First-principles data

r2SCAN, harmonic, at constant volume gives MnBe2As2 in P-3m1 a harmonic heat capacity C_V at 298 K (r2SCAN) of 107.5 J/(mol K). r2SCAN, harmonic, at constant volume gives Ag2MgGeS4 in I-42m a harmonic heat capacity C_V at 298 K (r2SCAN) of 180.8 J/(mol K). r2SCAN, harmonic, at constant volume gives Fe4Ni5Al10 in I4/m, #87 a harmonic heat capacity C_V at 298 K (r2SCAN) of 412 J/(mol K). r2SCAN, harmonic, at constant volume gives Cd15ZnO16 in Im-3m (element: Zn) a harmonic heat capacity C_V at 298 K (r2SCAN) of 707 J/(mol K). r2SCAN+rVV10, harmonic, at constant volume predicts that Ti3W2N6 in R-3m has a harmonic heat capacity C_V at 298 K (r2SCAN) of 201 J/(mol K). r2SCAN, harmonic, at constant volume predicts that Nb3AlC2 in P63/mmc (element: Al) has a harmonic heat capacity C_V at 298 K (r2SCAN) of 115.8 J/(mol K). r2SCAN, harmonic, at constant volume predicts that Rb2CdGeTe4 in I-42m, #121 has a harmonic heat capacity C_V at 298 K (r2SCAN) of 195.2 J/(mol K). r2SCAN, harmonic, at constant volume predicts that Sr4AuZn3 in P4/mmm, #123 has a harmonic heat capacity C_V at 298 K (r2SCAN) of 196.8 J/(mol K). r2SCAN, harmonic, at constant volume gives Li5Sr2Mg2O2F9 in P2_1/m, #11 a harmonic heat capacity C_V at 298 K (r2SCAN) of 410 J/(mol K). r2SCAN+rVV10, harmonic, at constant volume gives Sc4SiTe3 in P6_3/mmc, #194 (element: Te) a harmonic heat capacity C_V at 298 K (r2SCAN) of 187.2 J/(mol K). r2SCAN, harmonic, at constant volume gives HfC in P6_3/mmc, #194 a harmonic heat capacity C_V at 298 K (r2SCAN) of 37.8 J/(mol K). Experiment gives HfC (Fm-3m) a heat capacity of 38.1 J/(mol K) (298 K). r2SCAN+rVV10, harmonic, at constant volume predicts that Bi in I-43d has a harmonic heat capacity C_V at 298 K (r2SCAN) of 24.8 J/(mol K). In the lab, Bi (R-3m) shows a heat capacity of 25.7 J/(mol K) (293 K). r2SCAN, harmonic, at constant volume predicts that TlV5Se8 in Cm has a harmonic heat capacity C_V at 298 K (r2SCAN) of 329 J/(mol K). r2SCAN, harmonic, at constant volume predicts that Sc3AlN in Pm-3m has a harmonic heat capacity C_V at 298 K (r2SCAN) of 106.0 J/(mol K). r2SCAN, harmonic, at constant volume gives BeAl2O4 in Fd-3m, #227 a harmonic heat capacity C_V at 298 K (r2SCAN) of 105.0 J/(mol K). Experimentally, BeAl2O4 (Pnma) has a heat capacity of 25.4 cal/(mol K) (273 to 373 K, mean over range). r2SCAN, harmonic, at constant volume predicts that RuIr2ZnGa2Ge2 in Pnn2, #34 has a harmonic heat capacity C_V at 298 K (r2SCAN) of 187.2 J/(mol K). r2SCAN, harmonic, at constant volume gives gamma′-TiNi3 a harmonic heat capacity C_V at 298 K (r2SCAN) of 91.2 J/(mol K). As measured, TiNi3 (P63/mmc) has a heat capacity of 93.5 J/(mol K) (298 K). r2SCAN+rVV10, harmonic, at constant volume predicts that Sc4Sb3S in Cmmm, #65 has a harmonic heat capacity C_V at 298 K (r2SCAN) of 188.0 J/(mol K). r2SCAN, harmonic, at constant volume gives InVO4 in I4_1/a, #88 a harmonic heat capacity C_V at 298 K (r2SCAN) of 111.0 J/(mol K). r2SCAN, harmonic, at constant volume predicts that LiBe4H5(BH4)4 in P-4, #81 has a harmonic heat capacity C_V at 298 K (r2SCAN) of 285 J/(mol K). r2SCAN, harmonic, at constant volume predicts that BaCuScS3 in Cmcm (element: Ba) has a harmonic heat capacity C_V at 298 K (r2SCAN) of 138.6 J/(mol K). r2SCAN, harmonic, at constant volume gives TaN in P-62m, #189 a harmonic heat capacity C_V at 298 K (r2SCAN) of 35.8 J/(mol K). As measured, it has a heat capacity of 41 J/(mol K) (ε, hexagonal). r2SCAN, harmonic, at constant volume gives Sr4H2O3 in R-3m, #166 a harmonic heat capacity C_V at 298 K (r2SCAN) of 172.8 J/(mol K). r2SCAN, harmonic, at constant volume gives PdCd7Si8As4P12 in P1 a harmonic heat capacity C_V at 298 K (r2SCAN) of 691 J/(mol K). r2SCAN, harmonic, at constant volume gives PbHg2O4 in Pbam a harmonic heat capacity C_V at 298 K (r2SCAN) of 151.9 J/(mol K). r2SCAN+rVV10, harmonic, at constant volume gives InSbSe in Pnma a harmonic heat capacity C_V at 298 K (r2SCAN) of 72.3 J/(mol K). r2SCAN+rVV10, harmonic, at constant volume gives LiThSnP3 in P-3m1 a harmonic heat capacity C_V at 298 K (r2SCAN) of 135.0 J/(mol K). r2SCAN, harmonic, at constant volume predicts that La2Zr2O7 in Fd-3m, #227 has a harmonic heat capacity C_V at 298 K (r2SCAN) of 222 J/(mol K). r2SCAN, harmonic, at constant volume gives Th3Pd2Si4 in C2/m, #12 a harmonic heat capacity C_V at 298 K (r2SCAN) of 207.0 J/(mol K). r2SCAN+rVV10, harmonic, at constant volume predicts that Hf2BeGeTe in P-6m2, #187 (element: Ge) has a harmonic heat capacity C_V at 298 K (r2SCAN) of 109.5 J/(mol K). r2SCAN, harmonic, at constant volume gives Zr5ZnSb2 in I4/mcm, #140 a harmonic heat capacity C_V at 298 K (r2SCAN) of 190.4 J/(mol K). r2SCAN+rVV10, harmonic, at constant volume gives Ga8Sb7N in F-43m, #216 a harmonic heat capacity C_V at 298 K (r2SCAN) of 376 J/(mol K).